compound; space group; system; experiment; functional; electronic specific heat coefficient [mJ/(mol K²)]
NiCuTe(001) slab; #129; 5.8-Å-thick slab; -; PBEsol+DMFT; 6.828
Pd9NiAg2; #123; (001) biaxial strain, ε = -3%; -; PBEsol+DMFT; 36.86
HfV3S3Se5; #6; -; -; PBEsol+DMFT; 53.22
BaCaRh6Ge4; #191; -; -; PBEsol+DMFT; 13.64
Co3Sn4; #166; -; -; PBEsol+DMFT; 26.348
Co3Ni; P63/mmc; -; -; PBEsol+DMFT; 83.72
LaRu2GeSi; #107; -; -; PBEsol+DMFT; 5.415
Ir2Co3PtAl2; #47; -; -; PBEsol+DMFT; 55.064
anti-CdI2-type Ti2O; P-3m1; -3% uniaxial strain along [1-100]; -; PBEsol+DMFT; 3.255
Hf2VS2Se3Te; #8; -; -; PBEsol+DMFT; 30.069
TiCu3; #221; -; -; PBEsol+DMFT; 25.056
1T-palladium ditelluride (PdTe2); -; -; Sommerfeld coefficient 6 mJ/(mol K²) (from 0.4 to 3 K, from the normal state's heat capacity, on a single crystal); PBEsol+DMFT; 3.723
TaCo4Al3; I4/mmm; -; -; PBEsol+DMFT; 39.344
HfRu2In; #71; -; -; PBEsol+DMFT; 11.384
Z phase (NbCrN); -; -; -; PBEsol+DMFT; 3.060
Ti; P6/mmm; -0.5% uniaxial strain along [0001]; unstrained Ti (P63/mmc): Sommerfeld coefficient 3.32 mJ/(mol K²) (normal state, critically selected value, low-temperature calorimetry); PBEsol+DMFT; 2.230